Calculated properties

Calculations on a sheet of BiSbSeTe2 in C2/m (2 layers) with PBE+D3(BJ) yield a cleaving energy of 0.4 J/m².
Calculations on Li3Pt3H4 in Pmmm with PBEsol yield a density ρ of 11.08 g cm⁻³ and a density of states at the Fermi level of 0.17 per eV per atom.
Calculations on CsNaLi3Cl5 in Pm with PBEsol yield a density ρ of 2.48 g cm⁻³.
Calculations on GaGeSe in R-3m (start: r²SCAN) with GW (G₀W₀@r2SCAN) yield a computed band gap of 1.3 eV.
With LDA, we obtain for 2H-WSe2 (+0.5% equibiaxial strain in (0001)) a total (electronic + ionic) dielectric constant of 13. In experiments on unstrained WSe2 (P63/mmc), the static permittivity is 9 (along c).
Calculations on SnPO3F in P1 with r²SCAN yield a V/N of 17 A^3/atom. Experimentally, SnPO3F (P21/c) has a volume of 14.88 Å³/atom (diffraction).
With PBE, we obtain for Ni7As in Fm-3m a maximum local magnetic moment of 0.57 Bohr magnetons, a magnetic polarization J of 0.32 T, an absolute value of the spin polarization at E_F of 57 % and an energetic preference for ferromagnetism over the lowest-lying alternative ordering of 9 meV per magnetic atom.
With rev-vdW-DF2, we obtain for Ag2SeO3 in P31m a density ρ of 5.45 g cm⁻³ and an energy above the lowest-energy combination of other phases of 118 meV per atom. Experiment gives Ag2SeO3 (P21/c) a density of 5.93 g/cm³ (298 K).
With r²SCAN, we obtain for Mn2Ni4GaSn in R-3m a formation energy from the elements of -0.3 eV/atom.
Calculations on WSe2, doped with 10^17.5 cm⁻³ As, grown at 1025 °C with anion share 0.5 with VASP (PBEsol) yield a log₁₀ of the hole density in cm⁻³ of 17.37, an acceptor energy level of 0.0789 eV and a supersaturation in energy terms of -0.556 eV.
Calculations on tetragonal HfO2 with PBEsol yield a direction-averaged optical dielectric constant of 5.133 and a zero-frequency electronic refractive index (directional average) of 2.266. Experimentally, HfO2 (phase not stated) has an electronic permittivity of 4 (from refractive index squared) and a refractive index of 1.95 (infrared).
Calculations on K2Cd(N3)4 in C2/m with DD-r2SCANH with spin-orbit coupling yield a lowest direct band-to-band transition energy minus band gap in DD-r2SCANH of 0.04 eV.
Calculations on MoS2 containing 10^19.3 Nb atoms/cm³, grown at 700 °C and anion richness 0.3 (0 = anion-poor, 1 = anion-rich) with our DFT code (r2SCAN) (remark: an upper limit) yield a common logarithm of the compensating charge per cubic centimetre of 12.
With r2SCAN+rVV10, we obtain for AgNbCl6 in C2 (orbitals: Ag Cl Nb) an exfoliation energy per unit area of 11.6 meV/Å^2, a monolayer VBM Ag(s) fraction of 0.0 %, an Ag-d weight at the VBM (freestanding layer) of 47 %, a monolayer VBM Cl(s) fraction of 0.0 %, a relative Cl-p weight at the valence band edge of the isolated layer of 49 % and a monolayer VBM Nb(s) fraction of 0.0 %.
Calculations on a two-dimensional structure of GaS in R-3m (4-layer slab) with PBE+D3(BJ) yield a cleaving energy of 0.3 J/m².
With PET-OMAD-S (machine-learned potential), we obtain for TaSi2C3 in I-4m2 a V/N of 12 A^3/atom.
With r²SCAN, we obtain for Hf5H3 in R-3m a net transport spin polarization along the majority-spin direction of 0.0 %, a min. plasma freq. over all directions of 1.01 eV, a largest principal plasma frequency of 4.04 eV, a ρ_0λ of 18.6 10⁻¹⁶ Ω m², a best-axis ρλ product of 12.8 10⁻¹⁶ Ω m² and a resistivity scaling figure of merit ρ_0 × λ (worst axis) of 183.2 10⁻¹⁶ Ω m².
With r2SCAN+rVV10, we obtain for Rb2SnBr4 in P4/mmm a density ρ of 3.73 g cm⁻³, an energy above the lowest-energy combination of other phases of 164 meV per atom and a cohesive energy E_c of 2.94 eV/atom.
With a learned potential, at 300 K with vibrations, on a structure that the potential relaxed and DFT didn't, we obtain for GdMo2Al4 in I4/mmm a finite-temperature volume V at 300 K (MLIP, vibrations included) of 17.30 A^3/atom.
Calculations on NaAuCl2 in C2/m with HSE06+D3 yield a V/N of 25 A^3/atom.
With HSE06+D3, we obtain for CaMg2As2 in P-3m1 a net magnetization of 0.0 Bohr magnetons per atom.
Calculations on HfNbWN5 in Cmc21 with r²SCAN yield a density ρ of 8.41 g cm⁻³ and a cohesive energy E_c of 6.61 eV/atom.
Calculations on cubic perovskite ScRh3B with PBEsol yield a V/N of 13 A^3/atom. Experimentally, it has a volume of 13.56 Å³/atom (diffraction).
With r²SCAN, we obtain for Ti3Ta2N6 in C2/m a density ρ of 8.53 g cm⁻³, a cohesive energy E_c of 6.96 eV/atom and a density of states at the Fermi level of 0.33 per eV per atom.
Calculations on Ni2SbTe in P-6m2 with r2SCAN+rVV10, from the optical spectrum yield an intraband plasma frequency of 5.47 eV.
Calculations on W4SSe7 in P3m1 with GFN1-xTB (tight binding) yield an electron effective mass of 0.70 m₀.
Calculations on GaAs, doped with 10^15.4 cm⁻³ Mg, grown at 600 °C with anion share 0.5 and 10^−1 bar of hydrogen, annealed at 450 °C with VASP (PBEsol) yield a log₁₀ of the hole density in cm⁻³ of 16.42, an acceptor energy level of 0.0202 eV and a supersaturation in energy terms of -0.742 eV.
With PBEsol, we obtain for α-WC (under an applied pressure of 5 GPa) a dilatation ΔV/V of -1.191 %.
Calculations on the (010) surface of Co4SiGe3 in Cm (9.1 Å film) with SevenNet-l3i5 (machine-learned potential) yield a specific surface energy of 1.5 J/m².
Calculations on 3C-GaP with PBEsol yield a Tr(κ_L)/3 at 300 K of 101.1 W/m·K and a lattice thermal conductivity (κ_xx + κ_yy + κ_zz)/3 at 300 K with one isotope per element of 112.6 W/m·K. Measurements on it find a thermal conductivity of 75.2 W/(m K) (300 K).
With PBE, we obtain for LuNiP in P-6m2 (wavelength: 633, thickness: 10) a lowest plasma energy ħω_p over all polarisations of 4.13 eV, a R(633 nm) of 57 %, a negative of the ratio of the real to the imaginary part of the permittivity at 633 nm of 0.26, a L* value of 74, an a* (+ red, − green) of 3 and a CIE b* of 28.
Calculations on Au2AgSn in P-6m2 with PBE yield a formation energy from the elements of 0.0 eV/atom.